Computed values

Q: What does DFT-LDA give for HfF2 in I4/mmm?
A: The average volume per atom is 11.6 Å³/atom.

Q: What does revPBE give for NbFe6Ge6 in P6/mmm (no spin)?
A: The average volume per atom is 13.3 Å³/atom.
As measured, NbFe6Ge6 (P6/mmm) has a volume of 13.40 Å³/atom (diffraction).

Q: What does r2SCAN meta-GGA give for Al2SnTe4 in C2?
A: The average volume per atom is 35.0 Å³/atom.

Task: estimate the DFT (PBE) result for SmMgZn4 in F-43m.
Answer: average volume per atom 18.6 Å³/atom

Task: estimate the r2SCAN meta-GGA result for Ba2AgH6 in Fm-3m.
Answer: average volume per atom 14.8 Å³/atom

Q: What does r2SCAN meta-GGA give for KCl in P6_3/mmc?
A: The average volume per atom is 38.6 Å³/atom.
In the lab, KCl (Fm-3m) shows a volume of 31.08 Å³/atom (298 K, diffraction).

Q: What does r2SCAN+rVV10 give for BaIrIn2 in Cmcm?
A: The average volume per atom is 25.7 Å³/atom.
Experiment gives it a volume of 25.71 Å³/atom (diffraction).

Q: What does r2SCAN meta-GGA give for Ga3Al2AsSb4 in Cm?
A: The average volume per atom is 27.8 Å³/atom.

Q: What does r2SCAN+U give for MnFeO3(OH) in Pm?
A: The average volume per atom is 8.7 Å³/atom.

Q: What does r2SCAN meta-GGA give for RhSbS in P213?
A: The average volume per atom is 18.6 Å³/atom.

Q: What does optB88-vdW give for InAl2N3 in I-4m2 (-1.5% biaxial strain in the (001) plane)?
A: The average volume per atom is 12.0 Å³/atom.

Task: estimate the r2SCAN meta-GGA result for CrRe3B2 in Cmmm.
Answer: average volume per atom 11.1 Å³/atom